First-principles data

compound; symmetry; system; functional; remark; result; expt.
LiNO3; R-3c; -; r2SCAN+rVV10; -; total magnetic moment per atom 0.00 Bohr magnetons per atom; -
KNa2Be3Sb3; P-62m; element: Na; PBEsol, harmonic; -; PBEsol rms displacement of Na along one axis at 298 K 0.182 Å; -
LaNiOP; P4/nmm, #129; -; r2SCAN+rVV10; -; "density ρ 6.21 g/cm^3; decomposition energy (negative if stable) -40 meV/atom; E_coh per atom 6.03 eV/atom; electronic DOS g(EF) 0.33 per eV per atom"; -
Sr(SeCN)2; C2/c; -; r2SCAN+rVV10; -; total magnetic moment per atom 0.00 Bohr magnetons per atom; -
Cs3PS3; P213, #198; -; HSEsol; -; V/N 36.4 Å^3/atom; -
KLaGeS4; P21; -; PBE; -; "density ρ 3.21 g/cm^3; decomposition energy (negative if stable) -30 meV/atom; E_coh per atom 4.33 eV/atom"; -
Ag3Cl5Cu2; C2/m, #12; -; revPBE+D3(BJ); -; calculated bandgap energy 0.76 eV; -
AlB3N4; P-43m, #215; -; GW (G0W0@PBE); -; calculated Eg (direct) 5.122 eV; -
F3KOTc; Cmcm, #63; -; r2SCAN; -; "density ρ 3.77 g/cm^3; decomposition energy (negative if stable) 105 meV/atom; E_coh per atom 4.56 eV/atom"; -
zinc monoxide (ZnO); F-43m, #216; under biaxial strain of -3% in the (111) plane; Tersoff (force field); -; V/N 11.4 Å^3/atom; unstrained ZnO (P63mc): volume = 11.80 Å³/atom (diffraction)
PbF2; Fm-3m; -; PBEsol; -; "shear modulus (VRH average) 24.13 GPa; Young's modulus (Voigt–Reuss–Hill average) 65.58 GPa; second-order elastic constant C11 113.2 GPa; second-order elastic constant C12 59.45 GPa; second-order elastic constant C44 22.46 GPa"; shear modulus = 22.43 GPa (fluorite, 298 K, Hill average of single-crystal elastic constants, resonance), Young's modulus = 60.6 GPa (β), C11 = 88.8 GPa (cubic, single crystal, 300 K), C12 = 47.2 GPa (fluorite, single crystal), C44 = 24.54 GPa (cubic, single crystal, 300 K)
chromium monoselenide (CrSe); P42/mmc, #131; -; r2SCAN+rVV10, averaged at 300 K; -; direction-averaged hole mass 0.97 m₀; -
boron nitride (BN); Fmm2, #42; under biaxial strain of -1% in the (010) plane; GFN1-xTB (tight binding); -; "ΔE vs. the undeformed cell 6.402 meV/atom; average in-plane normal stress (+ tensile, − compressive) -11.32 GPa"; -
L10 AuPd; P4/mmm, #123; -; PBE; doubtful; mean density of states in a window of roughly ±0.2 eV centred on EF 0.635 states/eV per atom; -
MoRuTi2; P4/mmm, #123; -; TPSS; -; "mean density of states in a window of roughly ±0.2 eV centred on EF 0.742 states/eV per atom; average Fermi velocity 5.204 10⁵ m/s"; -
Ni3O8Pt2; C2/m, #12; -; r2SCAN+U; -; "max. atomic moment 1.69 μB; saturation magnetisation μ_0M_s 0.00 T; FM stabilisation energy against the most favourable competing order -77 meV per magnetic atom"; -
Gd4LaN5; R-3m, #166; -; r2SCAN; -; "density ρ 8.70 g/cm^3; decomposition energy (negative if stable) 19 meV/atom; E_coh per atom 6.10 eV/atom; electronic DOS g(EF) 0.02 per eV per atom"; -
GeTi3; I-4, #82; -; PBEsol; -; V/N 16.3 Å^3/atom; -
LiBiSe2; R-3m; -; r2SCAN; -; total magnetic moment per atom 0.00 Bohr magnetons per atom; -
Ac2MnNiO6; I4/m, #87; double counting: following, kelvin: 600; PBEsol+DMFT at 600 K; -; DMFT magnetic-ion character of the band-edge states (lesser of the two edge values, 0 if there is no gap or a broad band defines it) 39 %; -
LiZn3; Cmcm, #63; -; PET-OMat, Reuss's bound at 300 K (on a structure that the potential relaxed and DFT didn't); -; MLFF Reuss bound on the bulk modulus at T = 300 K 48 GPa; -
fluorite-type cobalt disilicide; Fm-3m, #225; -; WC; -; calculated bandgap energy 0.00 eV; -
YCu; Pm-3m; -; PBEsol; -; "second-order elastic constant C44 40.28 GPa; directionally averaged bare plasma frequency 5.243 eV; product of resistivity and electron mean free path, averaged over directions 11.09 10⁻¹⁶ Ω m²; Poisson's ratio (Voigt–Reuss–Hill average) 0.292; longitudinal sound speed in the polycrystalline material 4.526 km s⁻¹; shear sound speed (polycrystalline) 2.454 km s⁻¹"; C44 = 31.9 GPa, Poisson's ratio = 0.3 (from measured elastic constants)
ClNa3; P4/mmm, #123; -; r2SCAN+rVV10; -; "maximum plasma frequency over all directions 4.75 eV; intermediate-to-minimum plasma frequency ratio 3.3"; -